Compound; Symmetry; experimental value; Method; Result
spinel Y2CdS4; -; density = 3.94 g/cm³ (spinel, X-ray density); r2SCAN+rVV10; "distance to the convex hull 6 meV atom⁻¹; energy of cohesion 5.14 eV/atom; crystal density 3.95 g cm⁻³"
Zr2FeRu5B2; P4/mbm, no. 127; -; r²SCAN; "electric field gradient (EFG) Vzz at zirconium nuclei 5.55 ×10²¹ V/m²; electric field gradient asymmetry η at the zirconium nucleus 0.68; magnitude of the Zr quadrupole coupling constant 23.6 MHz; frequency of the uppermost Zr NQR line 6.59 MHz; electric field gradient (EFG) Vzz at iron nuclei -0.28 ×10²¹ V/m²; electric field gradient asymmetry η at the iron nucleus 0.00"
KSrMnBr5; C2/c, no. 15; -; r2SCAN+U+rVV10; "distance to the convex hull 80 meV atom⁻¹; crystal density 3.34 g cm⁻³"
ZnTe; P-3m1, no. 164; "ZnTe (F-43m): cohesive energy = 2.25 eV per atom (298 K), formation enthalpy = -119.2 kJ/mol (experimental value from handbooks); ZnTe (sphalerite, F-43m): density = 5.668 g/cm³"; r2SCAN+rVV10; "distance to the convex hull 106 meV atom⁻¹; energy of cohesion 2.52 eV/atom; crystal density 5.67 g cm⁻³; SOC-corrected formation energy -0.419 eV/atom"